optB86b-vdW gives Al16Sb15AsO48 [R3, No. 146] a volume of 14.0 Å^3/atom.
MS1 predicts that Ag3AlGa2O6 [C2/m, No. 12] ([001] axis strained uniaxially by +1%) has a volume of 11.8 Å^3/atom.
r2SCAN predicts that NiZnGa2 [Cmcm, No. 63] has a volume of 14.0 Å^3/atom.
PBEsol predicts that Ca2Zn7Al [P-4m2] has a volume of 18.2 Å^3/atom.
r²SCAN+D3(BJ) predicts that In4Se3S [Pm, No. 6] has a volume of 28.9 Å^3/atom.
r²SCAN+rVV10 predicts that C16H15NO3S2 [P-1] has a volume of 10.4 Å^3/atom.
PBEsol gives Nb3Ru3Ge2Si [P31m] a volume of 14.9 Å^3/atom.
r2SCAN gives double perovskite NaGdMgWO6 a volume of 11.6 Å^3/atom.
r2SCAN predicts that HfIr4Zn2Sn [P4/mmm, No. 123] has a volume of 15.3 Å^3/atom.
r2SCAN predicts that YIr2Al9 [I41/amd, No. 141] has a volume of 16.3 Å^3/atom.
HSE06 predicts that Mg5S3SeTe [Imm2, No. 44] has a volume of 25.4 Å^3/atom.
r2SCAN gives YSc2Ag2 [Cmcm] a volume of 22.5 Å^3/atom.
r²SCAN+rVV10 gives SrIn2SnBr6 [R3, No. 146] a volume of 36.1 Å^3/atom.
r2SCAN predicts that MgCrZn4 [F-43m, No. 216] has a volume of 15.2 Å^3/atom.
r²SCAN+U+rVV10 predicts that NiTeO4 [P2/m] has a volume of 11.9 Å^3/atom.
r²SCAN+D3(BJ) predicts that BeZnBr4 [I222] has a volume of 28.6 Å^3/atom.
rVV10 gives Nb2Se3Te [P-6m2, No. 187] a volume of 24.2 Å^3/atom.
PBEsol predicts that Pt3Au2 [R-3m] has a volume of 15.8 Å^3/atom.
r2SCAN predicts that NaNbS6 [Cc, No. 9] has a volume of 21.7 Å^3/atom.
r²SCAN0 predicts that spinel Mg2GeO4 has a volume of 9.8 Å^3/atom. Measurements on it find a volume of 10.01 Å³/atom (diffraction).
r²SCAN+D3(BJ) gives α-O ([010] axis strained uniaxially by +2%) (remark: doubtful: two programs disagree under rVV10) a volume of 18.0 Å^3/atom.
optB88-vdW predicts that PdSiS3 [C2/m] has a volume of 20.9 Å^3/atom.
r²SCAN+rVV10 predicts that C6H8CuN10O2 [P21/c, No. 14] has a volume of 9.1 Å^3/atom. Experiment gives it a volume of 9.53 Å³/atom (293 K, diffraction).
r2SCAN predicts that a randomly substituted solid solution of CaCuRhSi2 [I4/mmm, No. 139] has a volume of 16.4 Å^3/atom.